Calculated properties

tetragonal Pb2Rh (#139) by linear response in PBEsol -> electron-phonon coupling parameter λel-ph 1.61
monoclinic ZrHg3Te2Br6 (#14) by r2SCAN+rVV10 -> mass density 6.21 g cm⁻³, formation energy with respect to competing phases -22 meV per atom, E_coh 2.76 eV/atom
1050 °C-grown GaN + 25% AlN alloy (anion share 1, Mg dopant at 10^16 atoms/cm³) by VASP (PBEsol with hybrid band edges) -> acceptor transition level relative to the VBM 0.702 eV
tetragonal Al3BN2P2 (#115), +2.4% uniaxial strain along [001], other dimensions held by DFT (r2SCAN) -> E_strained − E_unstrained 5.068 meV per atom, uniaxial tensile stress (negative in compression) 5.425 GPa
orthorhombic C2N2S3 (#62) by r2SCAN+D4 -> V/N 19.0 Å³ per atom [expt.: volume 20.20 Å³/atom (diffraction)]
RbGd2CuS4 (Cmcm) by DFT (PBE) -> computed Eg 1.08 eV
tetragonal Al2Ga2Eu (#139) by DFT (r2SCAN) -> {001} Wulff area fraction 1 %
LaIn3 (Pm-3m) by DFT (r2SCAN) -> minimum optical phonon frequency ω_min at the Γ point (imaginary modes negative) 67.60 cm-1, λep 0.594, electron MFP at 300 K 7.622 nm [expt.: electron–phonon coupling constant 0.44 (by McMillan's formula, from Tc and heat capacity)]
Ga2TeSe (P63mc) by PET-OMAD-S+D3(BJ) (machine-learned potential) -> Hill shear modulus 21.38 GPa, isotropic Young's modulus in the Voigt–Reuss–Hill (VRH) scheme 53.71 GPa, c11 85.15 GPa, c12 25.37 GPa, c13 15.48 GPa, c33 56.74 GPa
monoclinic Cr2NiS4 (#12) by DFT (r2SCAN) -> mass density 4.23 g cm⁻³
Na2O (Fm-3m) by PBE+D3 -> me* 0.33 mₑ
tetragonal CuRuTi2 (#123) by SevenNet-l3i5 (machine-learned potential) -> B0 169 GPa
hexagonal ordered LiIn0.5Ga0.5 (#194) by DFT (r2SCAN) -> mass density 4.27 g cm⁻³, E_coh 2.41 eV/atom, Fermi-level density of states 0.097 per eV per atom
tetragonal ordered Hf0.5Ti0.5N (#129), 2 + 2 superlattice by DFT (PBEsol) -> formation enthalpy -1.87 eV/atom
tetragonal Be2GeO4 (#122), temperature: 900, bands: hse06, carriers: electrons, doping: 19 by strained cells' levels (r2SCAN, without spin-orbit coupling) -> electron deformation potential 5.2 eV
trigonal AlSrGeH (#156), +1% biaxial strain in the (0001) plane by DFT (PBE) -> me* 0.22 mₑ
monoclinic Pt4Pd2Ta3Li3 (#8) by DFT (r2SCAN) -> mass density 14.21 g cm⁻³, E_coh 5.48 eV/atom, Fermi-level density of states 0.49 per eV per atom
orthorhombic HfSiTe4 (#36) by r2SCAN+rVV10 -> exfoliation energy 22.8 meV/Å²
orthorhombic Fe3Li5N4 (#65) by DFT (r2SCAN) -> magnetization M 0.00 μ_B/atom
orthorhombic ZnP2O6 (#41) by DFT (r2SCAN) -> formation enthalpy -2.19 eV/atom [expt.: ZnP2O6 (phase not stated): formation enthalpy -497.9 kcal/mol, or -2.399 eV/atom (single crystal, 298.15 K)]
Zr2Co (I4/mcm) by DFT (r2SCAN) -> V/N 18.6 Å³ per atom [expt.: volume 18.62 Å³/atom (diffraction)]
defect chalcopyrite ZnGa2S4 (I-4) by hybrid DFT (HSE06) -> V/N 21.3 Å³ per atom
fluorite-type SrF2 by HSE06@PBE -> computed Eg 9.13 eV
VNi4P16 (C2/c) by r2SCAN, from the optical spectrum -> Drude plasma frequency 1.73 eV